First-principles data

Calculations on Y2CaO4 (Cmcm) with vdW-DF-cx (remark: doubtful: it includes the strain energy of another functional's geometry) yield a formation energy of -3.61 eV per atom.
With r²SCAN, we obtain for Pu3Cl3F5 (P-62m) a formation energy of -3.40 eV per atom.
With RPBE, we obtain for B2 ScRu (Pm-3m) a formation energy of -0.49 eV per atom. Measurements on it find a formation enthalpy of -89 kJ/mol (powder, direct synthesis calorimetry).
With r²SCAN, we obtain for a random alloy of SrxBa1−xGd2O4 (x = 0.25) (Pnma) a formation energy of -3.48 eV per atom.
Calculations on Ti5Ge2N8 (Cmmm) with r²SCAN yield a formation energy of -1.15 eV per atom.
With GGA-PBEsol, we obtain for Pb2Rb2S3 (C2/m) a formation energy of -0.76 eV per atom.
With r2SCAN+SOC, we obtain for Hf2OsAl3 (P63/mmc) a formation energy of -0.65 eV per atom.
With r2SCAN+U, we obtain for SnIn6Fe6CdO21 (P63/m) a formation energy of -1.77 eV per atom.
Calculations on AlCoFe4Si4 (P4mm) with r²SCAN yield a formation energy of -0.32 eV per atom.
Calculations on In2Ta5C3 (R-3m) with r²SCAN yield a formation energy of -0.54 eV per atom.
With r²SCAN, we obtain for K5RbF6 (C2/m) a formation energy of -2.92 eV per atom.
With r2SCAN+U, we obtain for FeGeF6 (P-1) a formation energy of -2.65 eV per atom.
With r²SCAN, we obtain for Pd2MgSc (Fm-3m) a formation energy of -0.83 eV per atom.
Calculations on GaB3PAs3 (Cm) with r²SCAN yield a formation energy of -0.12 eV per atom.
With r²SCAN, we obtain for TaPtB (Cmcm) a formation energy of -0.79 eV per atom.
Calculations on BaGa2SnSe6 (C2/c) with r2SCAN+rVV10 yield a formation energy of -0.93 eV per atom.